Simulation summary

Within PET-MAD-S 1.6 (machine-learned potential), Mg₄CuGa (space group I422) is found to have a volume of 18.9 Å³/atom.
Li2NpSnSe4 (space group P2/m) was studied in r²SCAN, where its volume equals 24.2 Å³/atom.
LaInTe₂ (space group R3m) (under uniaxial strain of +2% in the [11-20] direction) was studied in GGA-PBEsol, where its volume equals 36.1 Å³/atom.
LuScSi (space group I4/mmm) (biaxially strained by -3% in the (001) plane) was studied in CHGNet 0.3.0 (machine-learned potential), where its volume equals 21.3 Å³/atom.
Within rev-vdW-DF2, PbSnTe2 (space group P-1) (P-1 order) is found to have a volume of 32.9 Å³/atom.
Within r²SCAN+rVV10, CaAs₄ (space group P4₁2₁2) is found to have a volume of 26.8 Å³/atom.
Within GGA-PBEsol, LuSnO (space group P4/nmm) is found to have a volume of 18.7 Å³/atom.
lithium astatide (space group P6₃mc) was studied in r²SCAN+rVV10, where its volume equals 35.4 Å³/atom.
FrRb(O₂)₂ (space group C2/m) was studied in r²SCAN, where its volume equals 22.4 Å³/atom.
Within r²SCAN+rVV10, Ba₂ScRuAsO₃ (space group P4/nmm) is found to have a volume of 17.8 Å³/atom.
Sc₆GeTe₂Se₃ (space group C2/m) was studied in r²SCAN, where its volume equals 22.2 Å³/atom.
Within r²SCAN+U, ZnCrP₂O₇ (space group P2₁/c) is found to have a volume of 11.5 Å³/atom.
DyHfB4 (space group P6/mmm) was studied in r²SCAN, where its volume equals 10.9 Å³/atom.
Within r²SCAN, RbKZnTe (space group F-43m) is found to have a volume of 37.3 Å³/atom.
Heusler Ni₂MnIn was studied in optB86b-vdW, where its volume equals 13.5 Å³/atom. In the lab, it shows a volume of 13.96 Å³/atom (diffraction).
Within GGA-PBEsol, Y3GaO6 (space group Cmc21) (+2% biaxial strain in the (001) plane) is found to have a volume of 13.4 Å³/atom.
Th2(CN2)N2 (space group P-3m1) was studied in r²SCAN, where its volume equals 16.4 Å³/atom.
Within optPBE-vdW, ZrPdCu (space group I4mm) is found to have a volume of 16.8 Å³/atom.
Within GGA-PBEsol, KNa₂AsO₄ (space group I-42m) is found to have a volume of 15.1 Å³/atom.
iron mononitride (space group I4/mmm) was studied in optB86b-vdW, where its volume equals 8.3 Å³/atom. Measurements on FeN (F-43m) find a volume of 9.99 Å³/atom (diffraction).
Cu3AsSe4 (space group P-43m) (at 1.5 GPa) was studied in LDA, where its volume equals 20.4 Å³/atom.
C₄H₈N₁₀S₈ (space group P-1) was studied in LDA, where its volume equals 12.4 Å³/atom.
Within r²SCAN+rVV10, Fr₃Rb₅H₈ (space group R-3m) is found to have a volume of 28.8 Å³/atom.
Within PBE+D3, Ce15B8N25 (space group R-3c) is found to have a volume of 12.2 Å³/atom. Experimentally, it has a volume of 13.38 Å³/atom (diffraction).
Ca₂CrN₃ (space group C2/c) was studied in r²SCAN, where its volume equals 13.6 Å³/atom. In experiments on Ca2CrN3 (P-1), the volume is 13.78 Å³/atom (173 K, diffraction).
Within r²SCAN, bcc metallic silver (under uniaxial strain of +1.2% in the [001] direction) is found to have a volume of 17.4 Å³/atom. In experiments on unstrained Ag (Fm-3m), the volume is 16.87 Å³/atom (diffraction).
Within r²SCAN+D3(BJ), LaAuSe₂ (space group C2/m) is found to have a volume of 29.5 Å³/atom.
Pd2OF2 (space group P1) was studied in r²SCAN, where its volume equals 13.5 Å³/atom.
Within r²SCAN+rVV10, Mg₄ZnSe₅ (space group Cmc2₁) is found to have a volume of 25.3 Å³/atom.
WMo₂S₆ (space group P-6m2) was studied in r²SCAN+rVV10, where its volume equals 18.6 Å³/atom.
Ge₃P₄ (space group Fd-3m) was studied in HISS, where its volume equals 18.7 Å³/atom.
La₂Pt₄AgSi₃ (space group P-4m2) was studied in r²SCAN, where its volume equals 19.0 Å³/atom.